Computed values

According to DFT (PBE), barium chromium chloride (BaCrCl4) (space group I4_1md) has a volumetric mass density of 2.84 g/cm3, a ΔE vs. competing phases of 116 meV atom⁻¹ and an atomisation energy per atom of 3.68 eV/atom.
At the r²SCAN+rVV10 level, RbBF4 (space group Cmcm) shows a volumetric mass density of 2.75 g/cm3 and an atomisation energy per atom of 5.03 eV/atom.
At the DFT (PBE) level, EuIr4Si3 (space group P4/mmm) shows a volumetric mass density of 12.74 g/cm3, a ΔE vs. competing phases of 7 meV atom⁻¹, an atomisation energy per atom of 6.43 eV/atom and a DOS at the Fermi level of 0.55 per eV per atom.
According to PBE0@PBE, MgZnO2 (space group R3m) has a computed band gap of 4.19 eV. In experiments on MgZnO2 (alloy, P63mc), the band gap is 4.5 eV (film).